Within PBEsol, Li2PNO2 [Cmc21] (+2% biaxial strain in the (010) plane) (remark: doubtful) is found to have a harmonic average of the effective mass of holes over crystal directions of 5.469 m_e. Within r²SCAN+rVV10, Pd3As5Br21 [P-1] is found to have a volume per atom of 31.1 Å³/atom. A nanosheet of Cu1 I1 (-1.5% uniaxial strain in its plane, at right angles to a shortest lattice vector) was studied in PBE, where its E_strain equals 0.861 meV atom⁻¹ and its 2D uniaxial stress σ (positive in tension) equals -0.477 N/m. Within r2SCAN, BaB2O3F2 [P31m] is found to have a bulk modulus B of 94 GPa. Within r2SCAN, Zr3Ti3WSb2 [P-62m] (remark: the magnetic order is undecided) is found to have a magnetic moment per atom of 0.00 μB per atom. Within r2SCAN, Be1 Fe4 Si4 [I4mm] is found to have a crystallographic density Dx of 6.41 g/cm3, an E_compound − E_competing phases of 17 meV atom⁻¹, a cohesion energy of 4.83 eV per atom and a density of states at the Fermi energy of 0.14 per eV per atom. Within PBEsol, BeZn2S2Se [P3m1] (+1.5% biaxial strain in the (0001) plane) is found to have a lattice parameter a of 3.792 Å, a c of 9.132 Å, a crystallographic density Dx of 4.130 g/cm3, an avg. NN distance rNN of 2.241 Å, a minimum first-shell coordination distance d_min of Zn of 2.308 Å and a first-shell Zn bond distance (max.) of 2.424 Å. F4 Pd1 [I-4] was studied in HSE06, where its calculated direct gap Eg^dir equals 3.00 eV. Al3 Cu1 Pt1 [I4mm] was studied in PBE, where its DOS near EF (about ±0.2 eV) equals 0.300 states/eV per atom. Ag1 Ba2 Pd1(210) [Fm-3m] was studied in r2SCAN, where its surface formation energy equals 0.51 J m⁻². CuInSi2P4 [I-4] (temperature: 300) was studied in Boltzmann equation in PET-MAD, on a structure that the potential relaxed and DFT didn't, where its average phonon thermal conductivity at 300 K from Boltzmann transport with an ML potential equals 15.34 W/(m K), its largest principal value of the lattice thermal conductivity tensor at 300 K (machine learning interatomic potential, phonon BTE) equals 15.75 W/(m K), its phonon thermal conductivity κph in the direction where it is lowest, from the Boltzmann equation with an ML potential at 300 K equals 14.54 W/(m K), its κph anisotropy ratio (max/min, 300 K, MLFF + BTE) equals 1.08, its orientation-averaged phonon thermal conductivity at 300 K excluding phonon-isotope scattering (BTE with MLIP force constants) equals 15.43 W/(m K) and its mean relative phonon linewidth at 300 K (BTE, machine-learning potential) equals 0.9 %. Within PBEsol, for the best-conducting or the mean polarisation, Ca1 N1 Pt1 [P4/mmm] (wavelength: 633, thickness: 10) is found to have a first plasmon energy Ep (best-conducting or mean polarisation) of 3.88 eV. O4 Te3 Th4 [I4/mmm] (no spin) was studied in r2SCAN, where its volume per atom equals 21.6 Å³/atom. Within r²SCAN+D4, Cl4 Nb1 O1 Zn1 [Cm] is found to have a volume per atom of 22.1 Å³/atom. Within PBEsol, rhombohedral GeSe [R3m] is found to have a volume per atom of 21.9 Å³/atom. In experiments on GeSe (Pnma), the volume is 22.57 Å³/atom (diffraction). Cr1 Mn7 O12 [C2/c] was studied in r²SCAN+U, where its maximum local moment m_max equals 3.44 μ_B, its saturation magnetization equals 1.72 T and its magnetic energy difference ΔE = E_other − EFM (lowest-energy other order) equals 6 meV per magnetic atom. Within HSE06, Cs2 P4 Si1 Zn3 [C222] is found to have a calculated direct gap Eg^dir of 1.28 eV. Ba1 P1 Tl1 [P63/mmc] was studied in r²SCAN+rVV10, where its volume per atom equals 29.8 Å³/atom. Bi2ScO4Br [P4/mmm] was studied in r²SCAN, with polar phonons by Feynman's polaron, where its large-polaron mass m_pol (electrons) equals 0.333 m_e. Within PBEsol, Al2 Ga1 P3 [I-4m2] (+0.8% uniaxial strain along [001]) (remark: without LO-TO splitting) is found to have a highest optical phonon frequency at Γ of 448 1/cm. BaV2(P2O7)2 [P-1] was studied in r²SCAN+U (remark: the magnetic order is undecided), where its maximum local moment m_max equals 1.54 μ_B, its saturation magnetization equals 0.16 T and its magnetic energy difference ΔE = E_other − EFM (lowest-energy other order) equals 0.0 meV per magnetic atom. F4 Tc1 [I-42m] was studied in r2SCAN, where its calculated energy gap equals 2.39 eV. Within RPBE, Al1 Lu1 O3 [R-3] (compare: mixture) is found to have a V_RPBE of 11.88 Å³/atom and an energy of formation E_f at the RPBE level of -3.069 eV per atom. Within LDA, I2 Ir1 Y2 [P-3m1] is found to have a formation enthalpy of -1.09 eV per atom.